Values from experiment

Experiments find that K4HgTe3O (P212121, 36 atoms per cell, 100 K, diffraction) has a unit cell volume of 1290 Å³.
Experiment gives AgSbO3 (Fd-3m, 80 atoms per cell, diffraction) a unit cell volume of 1070 Å³.
Experiments find that C6H7O2NS (Pc, Z = 2, 295 K, diffraction) has a unit cell volume of 352 Å³.
Experiments find that CeGaO3 (cubic perovskite, Pm-3m, 5 atoms per cell, 298 K) has a unit cell volume of 58 Å³.
Experiments find that Pr2AlCo2 (C2/c, 20 atoms per cell, diffraction) has a unit cell volume of 405 Å³.
Experiments find that Cu4Bi5S10 (C2/m, 38 atoms per cell, diffraction) has a unit cell volume of 842 Å³.
Experiments find that K4Zr5O12 (P-3m1, Z = 1, diffraction) has a unit cell volume of 306 Å³.
Experiment gives Tl4PbSe3 (tetragonal, P4/ncc, 32 atoms per cell, X-ray diffraction) a unit cell volume of 924 Å³.
Experiment gives EuAl4Si2Rh (P4/mmm, Z = 1, single crystal, 295 K, single-crystal X-ray diffraction) a unit cell volume of 145 Å³.
Experiment gives TiAu2 (C11b, I4/mmm, 6 atoms per cell) a unit cell volume of 100 Å³.
Experiments find that Ba5V3ClO12 (P63/m, 42 atoms per cell, diffraction) has a unit cell volume of 746 Å³.
Experiments find that Sr2RuO4 (I4/mmm, 14 atoms per cell, diffraction) has a unit cell volume of 190 Å³.